Calculated properties

trigonal VK$_2$S$_2$F (space group P$\bar{3}$m1, No. 164); r2SCAN meta-GGA; energy above the ground-state hull: 34 meV/atom; cohesive energy per atom: 4.05 eV per atom; ρ: 2.92 g/cm^3
tetragonal ordered Rb$_{0.5}$K$_{0.5}$N$_3$ (space group I422, No. 97); r2SCAN meta-GGA; energy above the ground-state hull: 5 meV/atom; cohesive energy per atom: 3.97 eV per atom; ρ: 2.47 g/cm^3
rhombohedral ZnRb$_4$Sb$_2$ (space group R$\bar{3}$m, No. 166); r²SCAN+rVV10; energy above the ground-state hull: 8 meV/atom; cohesive energy per atom: 2.05 eV per atom; ρ: 3.33 g/cm^3; ΔE$_f$ with SOC: -0.537 eV per atom
monoclinic AuSrBa (space group C2/m, No. 12); r²SCAN+rVV10; energy above the ground-state hull: 44 meV/atom; cohesive energy per atom: 3.16 eV per atom; ρ: 5.18 g/cm^3; ΔE$_f$ with SOC: -0.499 eV per atom
monoclinic MgSr$_2$F$_6$ (space group P2$_1$/c, No. 14); r2SCAN meta-GGA; energy above the ground-state hull: 65 meV/atom; cohesive energy per atom: 5.22 eV per atom; ρ: 3.92 g/cm^3
NaFeO2 (space group P41212); r²SCAN+U; energy above the ground-state hull: 10 meV/atom; ρ: 3.31 g/cm^3; vs measured: NaFeO2 (phase not stated): density 4.05 g/cm³
triclinic Cu$_2$MnTi$_3$P$_6$O$_{24}$ (space group P1, No. 1); r²SCAN+U; energy above the ground-state hull: 40 meV/atom; ρ: 3.38 g/cm^3
monoclinic Sn$_2$ZrF$_8$ (space group C2/m, No. 12); r²SCAN+rVV10; energy above the ground-state hull: 75 meV/atom; cohesive energy per atom: 4.94 eV per atom; ρ: 5.38 g/cm^3; ΔE$_f$ with SOC: -3.112 eV per atom
C6H18Cl4N2Pd (space group P-1); r²SCAN+rVV10; energy above the ground-state hull: 46 meV/atom; cohesive energy per atom: 3.87 eV per atom; ρ: 1.98 g/cm^3
K2InNpBr8 (space group P2/m); r²SCAN+rVV10; energy above the ground-state hull: 93 meV/atom; cohesive energy per atom: 3.35 eV per atom; ρ: 4.17 g/cm^3; ΔE$_f$ with SOC: -1.553 eV per atom
monoclinic PdAg$_2$CaF$_6$ (space group C2/m, No. 12); r2SCAN meta-GGA; energy above the ground-state hull: 72 meV/atom; cohesive energy per atom: 3.82 eV per atom; ρ: 5.42 g/cm^3
monoclinic AcCeRb$_2$Se$_4$ (space group P2/m, No. 10); r²SCAN+rVV10; energy above the ground-state hull: 6 meV/atom; cohesive energy per atom: 4.63 eV per atom; ρ: 5.15 g/cm^3; ΔE$_f$ with SOC: -2.047 eV per atom
2H-MoTe$_2$; r²SCAN+rVV10; energy above the ground-state hull: 0.0 meV/atom; cohesive energy per atom: 3.98 eV per atom; ρ: 7.57 g/cm^3; ΔE$_f$ with SOC: -0.298 eV per atom; vs measured: cohesive energy 4.05 eV per atom (heats of formation), density 7.7 g/cm³ (hexagonal, 298 K); MoTe2 (P21/m): formation enthalpy -84 kJ/mol, or -0.2902 eV/atom (powder, 298.15 K, quoted from O'Hare and Hope)
triclinic C$_{20}$H$_{17}$ClN$_2$O$_4$ (space group P1, No. 1); r²SCAN+rVV10; energy above the ground-state hull: 385 meV/atom; cohesive energy per atom: 4.97 eV per atom; ρ: 1.53 g/cm^3
orthorhombic BaK$_4$P$_2$S$_8$ (space group Ibam, No. 72); r²SCAN+rVV10; energy above the ground-state hull: 0.0 meV/atom; cohesive energy per atom: 3.81 eV per atom; ρ: 2.56 g/cm^3
rhombohedral CeLi$_2$RbBr$_6$ (space group R$\bar{3}$, No. 148); r²SCAN+U; energy above the ground-state hull: 31 meV/atom; ρ: 3.31 g/cm^3
monoclinic CrF$_4$ (space group P2$_1$/c, No. 14); r²SCAN+U+rVV10; energy above the ground-state hull: 40 meV/atom; ρ: 3.69 g/cm^3; vs measured: CrF4 (amorphous): density 2.89 g/cm³
PdSO4 (space group Cc); r²SCAN+rVV10; energy above the ground-state hull: 29 meV/atom; cohesive energy per atom: 4.22 eV per atom; ρ: 4.15 g/cm^3
FeRbSi$_3$O$_8$ feldspar (space group P$\bar{1}$, No. 2); r²SCAN+U; energy above the ground-state hull: 0.0 meV/atom; ρ: 3.00 g/cm^3
rhombohedral RuNi$_2$AgO$_6$ (space group R3, No. 146); r²SCAN+U; energy above the ground-state hull: 54 meV/atom; ρ: 6.58 g/cm^3
Cs3SnPS7 (space group P-1); r²SCAN+rVV10; energy above the ground-state hull: 0.0 meV/atom; cohesive energy per atom: 3.54 eV per atom; ρ: 3.45 g/cm^3; ΔE$_f$ with SOC: -0.970 eV per atom
C10H14O2 (space group P21/c); r²SCAN+rVV10; energy above the ground-state hull: 160 meV/atom; cohesive energy per atom: 4.65 eV per atom; ρ: 1.28 g/cm^3
monoclinic C$_{17}$H$_{12}$O$_3$S (space group P2$_1$, No. 4); r²SCAN+rVV10; energy above the ground-state hull: 214 meV/atom; cohesive energy per atom: 5.31 eV per atom; ρ: 1.53 g/cm^3
tetragonal HfAc$_2$N$_2$Se$_2$ (space group I4/mmm, No. 139); r2SCAN meta-GGA; energy above the ground-state hull: 3 meV/atom; cohesive energy per atom: 6.09 eV per atom; ρ: 9.05 g/cm^3; ΔE$_f$ with SOC: -2.076 eV per atom